Simulation summary

hexagonal delafossite CuO<sub>2</sub>Sc, -2% strain applied along the [0001] axis | HSE06 | theoretical min. direct gap: 3.740 eV [experimental value: unstrained CuO2Sc (3-layer polytype, R-3m): optical gap 3.88 eV (powder, UV-vis absorption spectra)]
SrF<sub>2</sub>(110)/Ni(111) interface | r2SCAN+rVV10 (remark: this method failed a lab check: a work of adhesion's change between two substrates) | work of separation: 0.52 J m-2 | work of adhesion W<sub>ad</sub> (at most 2γ_metal): 0.52 J m-2 | contact angle (CA): 142 °
YbZn2 (Imma) | r²SCAN | nearest-neighbour Zn–Zn distance: 2.56 Å | nearest-neighbour bond length d(Yb–Zn): 3.05 Å
tetragonal GeO<sub>2</sub>, N<sub>O</sub>-F<sub>O</sub> pair | PBE0 (remark: F_O–N_O(+4) may not be converged) | (+4/+1) charge transition level above the VBM: 0.54 eV